Calculations on trigonal hafnium tungsten vanadium carbide HfWVC3 (P3m1) with PBE yield a density of states within about 0.2 eV of the Fermi level of 0.455 states/eV per atom. With PBEsol, we obtain for tetragonal barium silicide BaSi4 (I4/mmm) (on the lattice of BaAl4) a resistivity from phonons at 300 K (in the basal plane) of 17.22 μΩ cm, a resistivity from phonons at 300 K (along c) of 88.54 μΩ cm, an electron-phonon coupling constant λ of 1.005 and an electrons' mean free path at 300 K of 4.858 nm. With r²SCAN, we obtain for rhombohedral Sn3(PO4)F3 (R3) an electronic permittivity of 3.37, a lowest optical vibration at Γ of 61 cm⁻¹, a highest vibration at Γ, with the longitudinal shift of 1086 cm⁻¹ and a mean frequency of the polar vibrations of 83 cm⁻¹. Calculations on trigonal Bi2Ge2As2Se3 (P-3m1) with r²SCAN+D4 yield a formation energy of -0.2 eV per atom. With PBEsol, we obtain for Al2O3: α-Al2O3 with 1 Al and 1 H added, in charge state +2, structure 5631b4 an energy from the start of -0.39 eV. With r²SCAN, we obtain for rhombohedral Hg6(B3O6)(BO3) (R3) a calculated Kane energy of the transition across the least direct gap of 1.08 eV. With r²SCAN, we obtain for KIr2Ge2 (I4/mmm) a density of 9.57 g/cm³, a cohesive energy of 4.93 eV/atom and a states at Fermi level of 0.40 per eV per atom. With PET-OMAD-S (machine-learned potential), we obtain for trigonal ordered Si0.5Sn0.5 (P3m1) a shear modulus (Hill average) of 27.69 GPa, a Young's modulus (Hill average) of 71.54 GPa, an elastic constant C11 of 99.75 GPa, an elastic constant C12 of 39.75 GPa, an elastic constant C13 of 32.52 GPa and an elastic constant C33 of 106.5 GPa. Calculations on rhombohedral lithium gold copper antimonide Li4AuCuSb2 (R3m) with PET-OMat-S (machine-learned potential) yield a lowest optical phonon at the zone centre (negative if imaginary) of 38.13 cm⁻¹. Calculations on cubic K3Bi (Fm-3m) with GLLB-SC yield a hole mass (harmonic mean over directions) of 0.588 m_e. Calculations on cubic thorium boride ThB6 (Pm-3m) (no spin) with PBE yield a formation energy of -0.5 eV per atom. Measurements on ThB6 (cubic, D2_1 type, Pm-3m) find a formation enthalpy of -66 kcal/mol (298 K). Calculations on dolomite-type MgB2SnO6 with PBEsol yield a density of 4.499 g/cm³, a mean distance to the nearest neighbour of 1.524 Å, a lattice constant a of 4.729 Å, a lattice constant c of 14.90 Å and a mean distance from the Mg site to its 6 nearest neighbours of 2.104 Å. As measured, it has a = 4.707, c = 14.93 Å (diffraction). With PBEsol, we obtain for cubic Ca3Tb2Si3O12 (Ia-3d) a formation energy of -3.2 eV per atom. Calculations on tetragonal GaBAs2 (P-4m2) with PBEsol (remark: without LO-TO splitting) yield a highest zone-center phonon frequency of 621 cm⁻¹. Calculations on SiAs2 (P-421m) with HSE06 yield a calculated band gap of 1.3 eV. With r²SCAN, we obtain for a sheet of HgSbSe2S a hole mass (harmonic mean over directions) of 0.245 m_e. With PBE+D3, we obtain for monoclinic Al3Ga3As2Sb4 (Pc) (2 + 2 superlattice) a formation energy of -0.2 eV per atom. Calculations on LiSiON (Pmn21) with r²SCAN yield a volume of 10 Å³ per atom. With PET-OMat-S (machine-learned potential), we obtain for trigonal hafnium tantalum carbide HfTa2C3 (P-3m1) a lowest optical phonon at the zone centre (negative if imaginary) of 102.2 cm⁻¹. With vdW-DF-cx, we obtain for BaSrFeBiO6 (F-43m) (remark: not the ground state) a largest spin moment on one atom of 2.443 μB. Calculations on Zr2SnH (I4/mcm) with r²SCAN yield a phonon-limited resistivity at 300 K along the best direction of 21.12 μΩ cm. Calculations on orthorhombic tantalum iridium boride TaIrB (Pnma) with PBE yield a volume of 13 Å³ per atom. With G0W0 from r²SCAN, we obtain for monoclinic NaHF(BF4) (Cc) (start: r²SCAN) a least direct gap by G0W0 from r2SCAN of 13.55 eV and an excess of the least direct gap over the band gap by G0W0 from r2SCAN of 0.00 eV. Calculations on BaNiO2 (I-42d) with r²SCAN+U yield a largest altermagnetic splitting of 0.20 eV, a mean altermagnetic splitting of 0.052 eV and a lead of the best altermagnetic order over the best other of 0.5 meV per magnetic atom.